When LaAu in Cmcm is calculated with anisotropic Eliashberg theory in PBEsol, the superconducting transition temperature from anisotropic Eliashberg theory is 0.0 K.

We ran anisotropic Eliashberg theory in PBEsol on La₃NiPd₄ in #174 and found that its superconducting transition temperature from anisotropic Eliashberg theory is 0.0 K.

We ran anisotropic Eliashberg theory in PBEsol on Li₂CuAl in #216 and found that its superconducting transition temperature from anisotropic Eliashberg theory is 0.1 K.

When OsB in P-6m2 is calculated with anisotropic Eliashberg theory in PBEsol, the superconducting transition temperature from anisotropic Eliashberg theory is 0.1 K.

We ran anisotropic Eliashberg theory in PBEsol on AgSe₂ in #205 and found that its superconducting transition temperature from anisotropic Eliashberg theory is 2.6 K.

We ran anisotropic Eliashberg theory in PBEsol on shandite-type Rh₃Pb₂S₂ and found that its superconducting transition temperature from anisotropic Eliashberg theory is 0.5 K.

We ran anisotropic Eliashberg theory in PBEsol on Zr₂CO in #166 and found that its superconducting transition temperature from anisotropic Eliashberg theory is 1.6 K.

We ran anisotropic Eliashberg theory in PBEsol on Ca2GaSn in Amm2 and found that its superconducting transition temperature from anisotropic Eliashberg theory is 0.0 K.

When IrGaGe in Cm is calculated with anisotropic Eliashberg theory in PBEsol, the superconducting transition temperature from anisotropic Eliashberg theory is 1.5 K.

We ran anisotropic Eliashberg theory in PBEsol on ScTiMo₂C₄ in #164 and found that its superconducting transition temperature from anisotropic Eliashberg theory is 21.9 K.

When AcTh2BiSb2 in P-3m1 is calculated with anisotropic Eliashberg theory in PBEsol, the superconducting transition temperature from anisotropic Eliashberg theory is 0.0 K.

When NbGeSb in #129 is calculated with anisotropic Eliashberg theory in PBEsol, the superconducting transition temperature from anisotropic Eliashberg theory is 0.0 K.

We ran anisotropic Eliashberg theory in PBEsol on LaRhP in P63/mmc and found that its superconducting transition temperature from anisotropic Eliashberg theory is 14.2 K. As measured, LaRhP (I41md) has a superconducting temperature of 2.5 K.

When RaSr₄ in #87 is calculated with anisotropic Eliashberg theory in PBEsol, the superconducting transition temperature from anisotropic Eliashberg theory is 0.0 K.

We ran anisotropic Eliashberg theory in PBEsol on LuPtSn in #189 and found that its superconducting transition temperature from anisotropic Eliashberg theory is 0.0 K.

When Sr₆GaGe in #38 is calculated with anisotropic Eliashberg theory in PBEsol, the superconducting transition temperature from anisotropic Eliashberg theory is 0.2 K.

When Tc₂Al in #139 is calculated with anisotropic Eliashberg theory in PBEsol, the superconducting transition temperature from anisotropic Eliashberg theory is 0.2 K.

We ran anisotropic Eliashberg theory in PBEsol on KZn2Sb2 in I4/mmm and found that its superconducting transition temperature from anisotropic Eliashberg theory is 0.2 K.

We ran anisotropic Eliashberg theory in PBEsol on CaAu₅ in #216 and found that its superconducting transition temperature from anisotropic Eliashberg theory is 0.2 K. Experimentally, CaAu5 (F-43m) has a superconducting temperature of 0.38 K (AuBe5 type).

When Sc₂Os in #139 is calculated with anisotropic Eliashberg theory in PBEsol, the superconducting transition temperature from anisotropic Eliashberg theory is 0.0 K.

When Ir₂BeSi in #225 is calculated with anisotropic Eliashberg theory in PBEsol, the superconducting transition temperature from anisotropic Eliashberg theory is 0.0 K.